Computed values

rev-vdW-DF2 gives orthorhombic CuO2F (No. 20) (-3% biaxial strain in the (001) plane) a volume of 10.4 Å³ per atom.
r2SCAN predicts that TiAl3-type Pd3In (I4/mmm) (+1.5% uniaxial strain along [100]) has a volume of 16.1 Å³ per atom.
r2SCAN+U gives tetragonal MnSrBaO4 (No. 107) a volume of 13.8 Å³ per atom.
SevenNet-0 (machine-learned potential) predicts that rhombohedral AlGaInScO6 (No. 146) has a volume of 10.7 Å³ per atom.
r2SCAN predicts that orthorhombic Zn2Ir2RuMgY3 (No. 38) has a volume of 19.3 Å³ per atom.
In the lab, Al2CuMg (Cmcm) shows a volume of 16.55 Å³/atom (diffraction). r2SCAN predicts that S-phase Al2CuMg has a volume of 16.2 Å³ per atom.
When Cu2SnS3 (Cc) at ambient pressure is measured, the volume is 20.06 Å³/atom (293 K, diffraction). PBEsol gives Cu2SnS3 (Cc) (at 9 GPa) a volume of 17.8 Å³ per atom.
r2SCAN+rVV10 gives monoclinic Nb22Se5S6 (No. 12) a volume of 17.8 Å³ per atom.
HSEsol gives tetragonal Pd5FeCo2 (No. 139) a volume of 13.8 Å³ per atom.
r2SCAN gives tetragonal Sn6Ir4Y (No. 121) a volume of 21.5 Å³ per atom.
In experiments on CaP2O6 (Cc), the volume is 13.07 Å³/atom (296 K, diffraction). PET-MAD-S 1.6 (machine-learned potential) gives CaP2O6 (C2/m) a volume of 13.4 Å³ per atom.
PBEsol gives In7PAs6 (R3m) (at 8 GPa) a volume of 24.9 Å³ per atom.
r2SCAN+rVV10 gives orthorhombic ZrK7P4 (No. 31) a volume of 30.8 Å³ per atom.
r2SCAN predicts that orthorhombic Al2FePa (No. 63) has a volume of 17.2 Å³ per atom.
r2SCAN predicts that La3Cu9In2 (Immm) has a volume of 18.3 Å³ per atom.
PBEsol predicts that rhombohedral Zn5S4Te (No. 160) (at 4.5 GPa) has a volume of 19.7 Å³ per atom.